Calculated properties

When BaSi6 in Cmcm is calculated with DFT-r2SCAN, the G is 45.9 GPa, the modulus of elasticity in tension is 115 GPa, the Poisson's ratio ν is 0.26, the D_calc is 3.62 g cm⁻³, the bulk modulus B is 78.3 GPa and the universal anisotropy factor A_U is 0.89.
We ran r2SCAN+rVV10 on InCa3As3 in Pnma and found that its G is 31.4 GPa, its modulus of elasticity in tension is 77.9 GPa, its Poisson's ratio ν is 0.24, its D_calc is 4.27 g cm⁻³, its bulk modulus B is 49.1 GPa and its universal anisotropy factor A_U is 0.24.
Experiment gives Co2TiO4 (spinel, Fd-3m) a density of 5.12 g/cm³ (X-ray density). Experiment gives Co2TiO4 (alloy, Fd-3m) a bulk modulus of 162 GPa (ultrasonic pulse echo). When Co2TiO4 in Imma is calculated with r2SCAN+U, the G is 62.3 GPa, the modulus of elasticity in tension is 167 GPa, the Poisson's ratio ν is 0.34, the D_calc is 5.03 g cm⁻³, the bulk modulus B is 174 GPa and the universal anisotropy factor A_U is 0.75.
Measurements on Ni2Si (Pnma) find a Young's modulus of 160.88 GPa, a density of 7.4 g/cm³ (orthorhombic, 298 K) and a bulk modulus of 147 GPa (Pbnm, third-order Birch-Murnaghan fit to 75 GPa, X-ray diffraction). We ran DFT-r2SCAN on Ni2Si in Pnma and found that its G is 71.7 GPa, its modulus of elasticity in tension is 194 GPa, its Poisson's ratio ν is 0.35, its D_calc is 7.56 g cm⁻³, its bulk modulus B is 210 GPa and its universal anisotropy factor A_U is 0.26.
When Nb5Se2S2 in C2/m is calculated with DFT-r2SCAN, the G is 64.5 GPa, the modulus of elasticity in tension is 166 GPa, the Poisson's ratio ν is 0.29, the D_calc is 7.02 g cm⁻³, the bulk modulus B is 130 GPa and the universal anisotropy factor A_U is 1.0.
When CaVAs2O8 in C2/m is calculated with r2SCAN+U, the G is 48.6 GPa, the modulus of elasticity in tension is 118 GPa, the Poisson's ratio ν is 0.22, the D_calc is 3.99 g cm⁻³, the bulk modulus B is 60.5 GPa and the universal anisotropy factor A_U is 1.1.
We ran DFT-r2SCAN on Ti3WAl2 in P4/mmm and found that its G is 69.2 GPa, its modulus of elasticity in tension is 178 GPa, its Poisson's ratio ν is 0.29, its D_calc is 6.56 g cm⁻³, its bulk modulus B is 140 GPa and its universal anisotropy factor A_U is 0.63.
As measured, K2Mn(SeO4)2(H2O)2 (phase not stated) has a density of 3.07 g/cm³. We ran r2SCAN+U on K2Mn(SeO4)2·2H2O in P-1 and found that its G is 16.2 GPa, its modulus of elasticity in tension is 41.7 GPa, its Poisson's ratio ν is 0.28, its D_calc is 3.10 g cm⁻³, its bulk modulus B is 28.3 GPa and its universal anisotropy factor A_U is 1.4.
We ran r2SCAN+rVV10 on NaRbS in P4/nmm and found that its G is 13 GPa and its modulus of elasticity in tension is 34 GPa.
When Al4CuMn3 in Pmmm is calculated with DFT-r2SCAN, the G is 74.4 GPa, the modulus of elasticity in tension is 179 GPa, the Poisson's ratio ν is 0.20, the D_calc is 5.17 g cm⁻³, the bulk modulus B is 98.1 GPa and the universal anisotropy factor A_U is 1.5.
We ran r2SCAN+U on Co2K4Rb2O5 in P4_2/mnm and found that its G is 10.0 GPa, its modulus of elasticity in tension is 27.6 GPa, its Poisson's ratio ν is 0.39, its D_calc is 3.32 g cm⁻³, its bulk modulus B is 40.5 GPa and its universal anisotropy factor A_U is 4.8.
When AlGa2Mg8 in Immm is calculated with DFT-r2SCAN, the G is 17.4 GPa, the modulus of elasticity in tension is 46.6 GPa, the Poisson's ratio ν is 0.34, the D_calc is 2.65 g cm⁻³, the bulk modulus B is 47.1 GPa and the universal anisotropy factor A_U is 3.8.
When Zr5BBi3 in P6_3/mcm is calculated with DFT-r2SCAN, the G is 63.6 GPa, the modulus of elasticity in tension is 160 GPa, the Poisson's ratio ν is 0.25, the D_calc is 9.48 g cm⁻³, the bulk modulus B is 108 GPa and the universal anisotropy factor A_U is 0.02.
We ran r2SCAN+U on TaCoSr2O6 in Fm-3m and found that its G is 121 GPa, its modulus of elasticity in tension is 300 GPa, its Poisson's ratio ν is 0.24, its D_calc is 7.23 g cm⁻³, its bulk modulus B is 191 GPa and its universal anisotropy factor A_U is 0.04.
We ran r2SCAN+rVV10 on TcHg7Mg7LiSe8S8 in Pm and found that its G is 15 GPa and its modulus of elasticity in tension is 42 GPa.
When CrSeS in P-6m2 is calculated with r2SCAN+rVV10, the G is 22.6 GPa, the modulus of elasticity in tension is 57.0 GPa, the Poisson's ratio ν is 0.26, the D_calc is 4.85 g cm⁻³, the bulk modulus B is 31.0 GPa and the universal anisotropy factor A_U is 5.3.
We ran DFT-r2SCAN on ZnAuCa in Pnma and found that its G is 17.6 GPa, its modulus of elasticity in tension is 48.6 GPa, its Poisson's ratio ν is 0.38, its D_calc is 7.93 g cm⁻³, its bulk modulus B is 66.1 GPa and its universal anisotropy factor A_U is 1.1.
We ran r2SCAN+rVV10 on C10H16N2O4 in P21 and found that its G is 3.5 GPa, its modulus of elasticity in tension is 9.6 GPa, its Poisson's ratio ν is 0.37, its D_calc is 1.35 g cm⁻³, its bulk modulus B is 11.8 GPa and its universal anisotropy factor A_U is 1.9.
When V3AsN in Cmcm is calculated with DFT-PBEsol, the G is 82 GPa and the modulus of elasticity in tension is 218 GPa.
We ran DFT-PBEsol on IrO2 in P42/mnm and found that its G is 105 GPa and its modulus of elasticity in tension is 283 GPa.
We ran DFT-r2SCAN on BeGeP2 in I-42d and found that its G is 71 GPa and its modulus of elasticity in tension is 169 GPa.
When ZrCu5 in F-43m is calculated with DFT-r2SCAN, the G is 65.6 GPa, the modulus of elasticity in tension is 173 GPa, the Poisson's ratio ν is 0.32, the D_calc is 8.55 g cm⁻³, the bulk modulus B is 156 GPa and the universal anisotropy factor A_U is 0.09.
We ran DFT-r2SCAN on Fe6NbP4 in P-6m2 and found that its G is 101 GPa, its modulus of elasticity in tension is 252 GPa, its Poisson's ratio ν is 0.24, its D_calc is 7.10 g cm⁻³, its bulk modulus B is 163 GPa and its universal anisotropy factor A_U is 0.01.
When GaPd6Ba2B in R-3m is calculated with DFT-r2SCAN, the G is 26.3 GPa, the modulus of elasticity in tension is 72.2 GPa, the Poisson's ratio ν is 0.37, the D_calc is 8.46 g cm⁻³, the bulk modulus B is 93.6 GPa and the universal anisotropy factor A_U is 0.53.
When Sr2Au3In6 in P-62m is calculated with DFT-r2SCAN, the G is 22 GPa and the modulus of elasticity in tension is 59 GPa.
As measured, NbS2 (phase not stated) has a density of 4.6 g/cm³ and a bulk modulus of 57 GPa. When niobium(IV) sulfide in R-3m is calculated with r2SCAN+rVV10, the G is 23.8 GPa, the modulus of elasticity in tension is 61.0 GPa, the Poisson's ratio ν is 0.28, the D_calc is 4.35 g cm⁻³, the bulk modulus B is 38.6 GPa and the universal anisotropy factor A_U is 8.4.
Experiment gives Ba3ZnNb2O9 (P-3m1) a density of 6.511 g/cm³ (1:2 ordered hexagonal perovskite, theoretical density from lattice parameters). We ran DFT-r2SCAN on Ba3ZnNb2O9 in P-3m1 and found that its G is 71.8 GPa, its modulus of elasticity in tension is 185 GPa, its Poisson's ratio ν is 0.29, its D_calc is 6.50 g cm⁻³, its bulk modulus B is 148 GPa and its universal anisotropy factor A_U is 0.57.
We ran DFT-r2SCAN on Au4Sb2O5 in Pnna and found that its G is 22 GPa and its modulus of elasticity in tension is 56 GPa.
When In2TlI3 in P2_1/m is calculated with r2SCAN+rVV10, the G is 10 GPa and the modulus of elasticity in tension is 25 GPa.
When Sr2Zn4AlSi3 in P-4m2 is calculated with DFT-r2SCAN, the G is 43.9 GPa, the modulus of elasticity in tension is 109 GPa, the Poisson's ratio ν is 0.24, the D_calc is 4.73 g cm⁻³, the bulk modulus B is 69.4 GPa and the universal anisotropy factor A_U is 0.06.
When V2MnKRbO7 in P4_2/mnm is calculated with r2SCAN+U, the G is 16 GPa and the modulus of elasticity in tension is 43 GPa.
When Sc3MgCo2 in P4/mmm is calculated with DFT-r2SCAN, the G is 51 GPa and the modulus of elasticity in tension is 123 GPa.